Computed values

rutile OsO2, at 2.5 GPa by PET-OMAD-S (machine-learned potential) → lowest optical phonon at the zone centre (negative if imaginary) 155.4 cm⁻¹, mean linear thermal expansion coefficient at 300 K 1.907 10⁻⁶/K, mean Grüneisen parameter at 300 K 0.585, heat capacity at constant pressure at 300 K 53.79 J/(mol K), entropy at 298.15 K 52.38 J/(mol K) [experimental value: OsO2 (P42/mnm) at ambient pressure: heat capacity 13.646 cal/(mol K) (298 K), standard entropy 12.4 cal/(mol K) (298 K); OsO2 (rutile, P42/mnm) at ambient pressure: linear thermal expansion coefficient 0 10⁻⁶/K (along c, 298 K)]
NaPb in P4/mmm, tetragonal by GGA-PBEsol → lowest optical phonon at the zone centre (negative if imaginary) 107.1 cm⁻¹, mean linear thermal expansion coefficient at 300 K 31.35 10⁻⁶/K, mean Grüneisen parameter at 300 K 1.712, heat capacity at constant pressure at 300 K 51.84 J/(mol K), entropy at 298.15 K 99.54 J/(mol K) [experimental value: NaPb (I41/acd): standard entropy 23.6 cal/(mol K) (298 K)]
NaSnN in P63mc by GGA-PBEsol → lowest optical phonon at the zone centre (negative if imaginary) 36.50 cm⁻¹, mean linear thermal expansion coefficient at 300 K 14.67 10⁻⁶/K, thermal expansion coefficient across the c axis at 300 K 11.31 10⁻⁶/K, thermal expansion coefficient along the c axis at 300 K 21.40 10⁻⁶/K, mean Grüneisen parameter at 300 K 1.156, heat capacity at constant pressure at 300 K 65.79 J/(mol K)
D022 VNi3 by GGA-PBEsol → lowest optical phonon at the zone centre (negative if imaginary) 214.0 cm⁻¹, mean linear thermal expansion coefficient at 300 K 9.539 10⁻⁶/K, thermal expansion coefficient across the c axis at 300 K 8.054 10⁻⁶/K, thermal expansion coefficient along the c axis at 300 K 12.51 10⁻⁶/K, mean Grüneisen parameter at 300 K 1.923, heat capacity at constant pressure at 300 K 94.60 J/(mol K)
wakefieldite (YVO4) by GGA-PBEsol → lowest optical phonon at the zone centre (negative if imaginary) 87.93 cm⁻¹, mean linear thermal expansion coefficient at 300 K 3.804 10⁻⁶/K, mean Grüneisen parameter at 300 K 0.662, heat capacity at constant pressure at 300 K 111.78 J/(mol K), entropy at 298.15 K 115.56 J/(mol K) [experimental value: linear thermal expansion coefficient 7.3 10⁻⁶/K, heat capacity 115 J/(mol K) (zircon, 298 K)]
half-Heusler ScNiSb by GGA-PBEsol → lowest optical phonon at the zone centre (negative if imaginary) 204.5 cm⁻¹, mean linear thermal expansion coefficient at 300 K 9.747 10⁻⁶/K, mean Grüneisen parameter at 300 K 1.597, heat capacity at constant pressure at 300 K 70.65 J/(mol K), entropy at 298.15 K 89.85 J/(mol K)
ScAuGe in F-43m, cubic by PET-OMAD-S (machine-learned potential) → lowest optical phonon at the zone centre (negative if imaginary) 163.0 cm⁻¹, mean linear thermal expansion coefficient at 300 K 9.542 10⁻⁶/K, mean Grüneisen parameter at 300 K 1.548, heat capacity at constant pressure at 300 K 71.73 J/(mol K), entropy at 298.15 K 106.71 J/(mol K)
InAlSb2 in R3m by GGA-PBEsol → lowest optical phonon at the zone centre (negative if imaginary) 37.46 cm⁻¹, mean linear thermal expansion coefficient at 300 K 4.960 10⁻⁶/K, mean Grüneisen parameter at 300 K 0.580, heat capacity at constant pressure at 300 K 94.44 J/(mol K), entropy at 298.15 K 154.24 J/(mol K)
In2PAs in P-4m2 by GGA-PBEsol → lowest optical phonon at the zone centre (negative if imaginary) 47.82 cm⁻¹, mean linear thermal expansion coefficient at 300 K 4.862 10⁻⁶/K, mean Grüneisen parameter at 300 K 0.617, heat capacity at constant pressure at 300 K 93.16 J/(mol K), entropy at 298.15 K 142.80 J/(mol K)
LaAgSb2 in P4/nmm, tetragonal by PET-OMAD-S (machine-learned potential) → lowest optical phonon at the zone centre (negative if imaginary) 47.84 cm⁻¹, mean linear thermal expansion coefficient at 300 K 14.79 10⁻⁶/K, mean Grüneisen parameter at 300 K 1.831, heat capacity at constant pressure at 300 K 100.24 J/(mol K), entropy at 298.15 K 186.28 J/(mol K) [experimental value: linear thermal expansion coefficient 15 10⁻⁶/K (single crystal, 300 K, capacitive dilatometry of Bud'ko et al.)]
C49 TiSi2 by PET-OMAD-S (machine-learned potential) → lowest optical phonon at the zone centre (negative if imaginary) 195.0 cm⁻¹, mean linear thermal expansion coefficient at 300 K 9.521 10⁻⁶/K, mean Grüneisen parameter at 300 K 1.466, heat capacity at constant pressure at 300 K 64.47 J/(mol K), entropy at 298.15 K 60.96 J/(mol K) [experimental value: TiSi2 (Cmcm): linear thermal expansion coefficient 10.9 10⁻⁶/K (film, 295 to 648 K, in situ substrate curvature on heating); TiSi2 (Fddd): heat capacity 65.5 J/(mol K) (298.15 K); TiSi2 (orthorhombic, Fddd): standard entropy 61.1 J/(mol K) (298 K)]
cubic perovskite CsCaF3 in Pm-3m, cubic by PET-OMAD-S (machine-learned potential) → lowest optical phonon at the zone centre (negative if imaginary) 83.69 cm⁻¹, mean linear thermal expansion coefficient at 300 K 18.60 10⁻⁶/K, mean Grüneisen parameter at 300 K 1.400, heat capacity at constant pressure at 300 K 117.25 J/(mol K), entropy at 298.15 K 170.65 J/(mol K)
KLaO2 in R-3m by GGA-PBEsol → lowest optical phonon at the zone centre (negative if imaginary) 88.58 cm⁻¹, mean linear thermal expansion coefficient at 300 K 14.21 10⁻⁶/K, thermal expansion coefficient across the c axis at 300 K 9.309 10⁻⁶/K, thermal expansion coefficient along the c axis at 300 K 24.00 10⁻⁶/K, mean Grüneisen parameter at 300 K 1.407, heat capacity at constant pressure at 300 K 91.52 J/(mol K)
Al2S3 in Cc, monoclinic by PET-OMAD-S (machine-learned potential) → lowest optical phonon at the zone centre (negative if imaginary) 77.76 cm⁻¹, mean linear thermal expansion coefficient at 300 K 12.85 10⁻⁶/K, mean Grüneisen parameter at 300 K 0.777, heat capacity at constant pressure at 300 K 106.20 J/(mol K), entropy at 298.15 K 121.45 J/(mol K) [experimental value: Al2S3 (P61): heat capacity 105.1 J/(mol K) (298.15 K, evaluated compilation), standard entropy 116.9 J/(mol K) (298.15 K, evaluated compilation)]
AuTa in P4/mmm, tetragonal by GGA-PBEsol → lowest optical phonon at the zone centre (negative if imaginary) 108.5 cm⁻¹, mean linear thermal expansion coefficient at 300 K 8.630 10⁻⁶/K, thermal expansion coefficient across the c axis at 300 K 8.931 10⁻⁶/K, thermal expansion coefficient along the c axis at 300 K 8.030 10⁻⁶/K, mean Grüneisen parameter at 300 K 2.334, heat capacity at constant pressure at 300 K 50.54 J/(mol K)
TaW2 in I4/mmm, tetragonal by PET-OMAD-S (machine-learned potential) → lowest optical phonon at the zone centre (negative if imaginary) 153.8 cm⁻¹, mean linear thermal expansion coefficient at 300 K 5.295 10⁻⁶/K, mean Grüneisen parameter at 300 K 1.637, heat capacity at constant pressure at 300 K 72.12 J/(mol K), entropy at 298.15 K 103.71 J/(mol K)